DFT results

## c-boron monophosphide, [111] axis strained uniaxially by +1%
LDA results
cell volume per atom: 11.4 Å^3/atom
expt.: unstrained BP (F-43m): volume = 11.68 Å³/atom (diffraction)

## pyrochlore Sn2Nb2O7
r2SCAN results
crystal density: 5.94 g cm⁻³
energy relative to competing phases: 144 meV per atom
E_coh: 5.80 eV per atom

## Co2 Fe2 In1 Sn1 Ti2 in R-3m, double counting: fixed, kelvin: 600
PBEsol+DMFT at 600 K with a fixed double counting, paramagnetic results
DMFT gap in the paramagnetic phase: 0.0 eV
m*/m_band (DMFT): 1.9
linear specific-heat coefficient γ (DMFT, per f.u.): 41.1 mJ/(mol K²)
largest long-lived local moment of the paramagnet along a single axis from dynamical mean-field theory: 0.5 μB
largest equal-time local moment along one axis in DMFT: 1.79 μB

## As1 Ge1 Se1 in P2221
HSE06 results
computed band gap Eg: 2.12 eV

## TlLuHgSe3 in P-1
rev-vdW-DF2 results
crystal density: 8.14 g cm⁻³

## Ir1 Os1 P1 in F-43m
r2SCAN results
crystal density: 16.07 g cm⁻³
energy relative to competing phases: 274 meV per atom
E_coh: 6.37 eV per atom
DOS at EF: 0.77 per eV per atom

## N2 Ta1 W1 in P-6m2
phonons alone in PBEsol, at 300 K results
electron MFP at room temperature: 3.6 nm

## Al1 Ca1 F6 Rb1 in F-43m
r2SCAN results
cell volume per atom: 15.1 Å^3/atom

## In1 N1 Ti3 in Cmcm
r2SCAN results
magnetic moment: 0.00 μB/atom

## Mg2 O4 Pt1 in Imma
r2SCAN+rVV10 results
crystal density: 6.65 g cm⁻³
energy relative to competing phases: 11 meV per atom
E_coh: 5.06 eV per atom

## Al2 As1 In1 P2 in I-4m2, +1.5% equibiaxial strain in (001)
PBEsol results
computed smallest valence-to-conduction band gap at the same k-point: 1.629 eV

## potassium metatantalate (KTaO3) in Pm-3m
PBEsol results
remark: without LO-TO splitting
top zone-centre optical mode: 533 1/cm
expt.: highest zone-centre phonon = 838 cm⁻¹ (cubic perovskite, 232 K, infrared reflectance)

## Ba2 H2 Tl2 Yb1 in I4/mmm
r2SCAN results
magnetic moment: 0.00 μB/atom

## Cu1 S2 Sc1 in Pnma
r2SCAN+rVV10 results
static εr: 17.7

## Sc3Ti2N3O4 in Immm
SevenNet-l3i5 (machine-learned potential) results
formation energy from the elements: -2.22 eV per atom

## NbNS in Pmmn
r2SCAN+D4 results
cell volume per atom: 17.4 Å^3/atom

## O1 Ti3 in R-3c
r2SCAN results
crystal density: 4.88 g cm⁻³
energy relative to competing phases: 10 meV per atom
E_coh: 5.74 eV per atom
DOS at EF: 0.43 per eV per atom

## HfZr2NbN4 in I-4m2
SevenNet-l3i5 (machine-learned potential) results
bulk modulus B0: 265 GPa

## cubic Laves phase lanthanum dialuminide
linear response in PBEsol results
λe-ph: 0.63

## Ir1 Rh2 Ta1 in P4/mmm, same cell size and shape as TaIrCo2
PBE results
computed band gap Eg: 0.00 eV

## As1 B1 F7 Rb1 in P-1
r2SCAN results
computed band gap Eg: 6.68 eV

## C1 Cl1 Y1 in C2/m
r2SCAN+rVV10 results
crystal density: 3.84 g cm⁻³
energy relative to competing phases: 16 meV per atom
E_coh: 6.00 eV per atom
DOS at EF: 0.24 per eV per atom

## Au1 Cs1 Te1 in Pmma
r2SCAN results
computed band gap Eg: 1.47 eV

## Hg1 K4 O3 in C2/m
r2SCAN results
computed band gap Eg: 1.46 eV

## K1 Mg1 Sb1 in P4/nmm
PET-OMAD-S (machine-learned potential) results
shear modulus (VRH average): 14.45 GPa
Hill Young's modulus EH: 35.85 GPa
C11: 50.95 GPa
C12: 9.32 GPa
C13: 13.26 GPa
C33: 35.36 GPa

## ZrGeH in Cmcm
r2SCAN results
crystal density: 6.76 g cm⁻³
energy relative to competing phases: 157 meV per atom
E_coh: 4.44 eV per atom
DOS at EF: 0.39 per eV per atom

## B2H5Cl in P21
r2SCAN+rVV10 results
cell volume per atom: 12.3 Å^3/atom

## Bi1 Ca1 Po2 Y2 in P-3m1
PBEsol results
300 K nanowire resistivity for a square cross section 8 nm on a side: 53.5 μΩ-cm

## Cu1 Sb3 Zr2 in P-4m2, compare: mixture
BEEF-vdW results
BEEF-vdW formation energy: -0.429 eV per atom
BEEF-vdW ensemble standard deviation of the formation energy: 0.170 eV per atom
spread of ΔE = E − E(competing-phase mixture): 18 meV per atom
fraction of the ensemble in which it is lower in energy than the mixture of competing phases: 1 %

## Mg5Ga3 in I4/mcm
r2SCAN results
formation energy from the elements: -0.12 eV per atom

## NaBiP2S6 in Pc
DD-RSH-CAM with spin-orbit coupling results
computed band gap Eg: 2.05 eV

## Mg1 Te2 Zn1 in P63mc
PBE0@PBE results
computed smallest valence-to-conduction band gap at the same k-point: 2.961 eV